Calculated properties

With HSEsol, we obtain for Cs2Zn3TeS3 [Pna21] a V/N of 27 A^3/atom.

Calculations on LiFe6Ge6 [P6/mmm] with r²SCAN yield a V/N of 14 A^3/atom. Measurements on it find a volume of 13.64 Å³/atom (diffraction).

Calculations on SnSi2CGe2 [P3m1] (+2% biaxial strain in the (0001) plane) with PBEsol yield a V/N of 20 A^3/atom.

With LDA, we obtain for half-Heusler TiNiSb a V/N of 16 A^3/atom. In the lab, TiNiSb (F-43m) shows a volume of 16.92 Å³/atom (diffraction).

Calculations on Co2ZrSi2 [I4/mmm] (pressurized to 15 GPa) with LDA yield a V/N of 12 A^3/atom.

Calculations on Fe9Cr3O16 [C2/m] with r2SCAN+U yield a V/N of 11 A^3/atom.

With GFN1-xTB (tight binding), we obtain for 2H graphite (carbon) (pressurized to 8 GPa) a V/N of 7 A^3/atom. As measured, C (P63/mmc) at ambient pressure has a volume of 8.82 Å³/atom (diffraction).

With r²SCAN, we obtain for Mn2CoH7 [C2] a V/N of 8 A^3/atom.

Calculations on ZrAgAl [F-43m] with r²SCAN yield a V/N of 21 A^3/atom.

Calculations on sudburyite (palladium antimonide) ((0001)-plane biaxial strain: +3%) with r²SCAN yield a V/N of 21 A^3/atom. Experimentally, unstrained PdSb (P63/mmc) has a volume of 20.10 Å³/atom (diffraction).

With r²SCAN, we obtain for Ca2Ru3CuGe4 [P-4m2] a V/N of 18 A^3/atom.

Calculations on MgZnCd2O4 [Cmc21] ((010)-plane biaxial strain: -3.6%) with CHGNet 0.3.0 (machine-learned potential) yield a V/N of 14 A^3/atom.

With r2SCAN+rVV10, we obtain for Ca2SnS4 [Cmmm] a V/N of 25 A^3/atom.

With rSCAN, we obtain for zinc-blende ZnSe ((111)-plane biaxial strain: +2%) a V/N of 23 A^3/atom. In the lab, unstrained ZnSe (F-43m) shows a volume of 22.76 Å³/atom (diffraction).

Calculations on Sr3Co2WO9 [P1] with r2SCAN+U yield a V/N of 12 A^3/atom.

With PBE, we obtain for Na2PbO2 (sodium plumbite) [I4/mmm] a V/N of 17 A^3/atom.

With PET-OMAD-S (machine-learned potential), we obtain for hcp yttrium a V/N of 31 A^3/atom. In the lab, it shows a volume of 33.18 Å³/atom (diffraction).

With Stillinger-Weber (force field), we obtain for cinnabar-type cadmium telluride ((0001)-plane biaxial strain: +0.75%) a V/N of 33 A^3/atom. As measured, unstrained CdTe (F-43m) has a volume of 34.01 Å³/atom (diffraction).

With r²SCAN, we obtain for VFe3 [Fm-3m] a V/N of 12 A^3/atom.

With PBE, we obtain for TiSiC2 [P-4m2] a V/N of 12 A^3/atom.

With r²SCAN, we obtain for Nb2AsP [P-6m2] a V/N of 17 A^3/atom.

Calculations on FeCl3 (ferric chloride) [P63/mcm] with r2SCAN+U+rVV10 yield a V/N of 24 A^3/atom. Experiment gives FeCl3 (R-3) a volume of 23.04 Å³/atom (diffraction).

Calculations on Ga2AlSb3 [P3m1] with PET-OMAD-S (machine-learned potential) yield a V/N of 29 A^3/atom.

Calculations on Ba2CuWO6 [I4/mmm] with r²SCAN yield a V/N of 13 A^3/atom. When Ba2CuWO6 (I4/m) is measured, the volume is 13.37 Å³/atom (diffraction).

Calculations on L12 YPt3 [Pm-3m] ((001)-plane biaxial strain: -1%) with PBEsol yield a V/N of 17 A^3/atom. In the lab, unstrained YPt3 (Pm-3m) shows a volume of 16.93 Å³/atom (diffraction).

Calculations on wurtzite cadmium selenide (pressurized to 4 GPa) with LDA yield a V/N of 25 A^3/atom. As measured, CdSe (P63mc) at ambient pressure has a volume of 28.05 Å³/atom (diffraction).

With r²SCAN, we obtain for CaCoGa5 [P4/mmm] a V/N of 17 A^3/atom.

With r²SCAN, we obtain for CdNi2O4 [I41/amd] a V/N of 11 A^3/atom.

Calculations on BeAs [Cmcm] with r²SCAN yield a V/N of 16 A^3/atom.

Calculations on VI3 (vanadium triiodide) [P63/mcm] with r2SCAN+rVV10 yield a V/N of 35 A^3/atom.

Calculations on berndtite (tin disulfide) [P-3m1] with SevenNet-l3i5+D3(BJ) (machine-learned potential) yield a V/N of 23 A^3/atom.

Calculations on LiHf2Re [Fm-3m] with r²SCAN yield a V/N of 17 A^3/atom.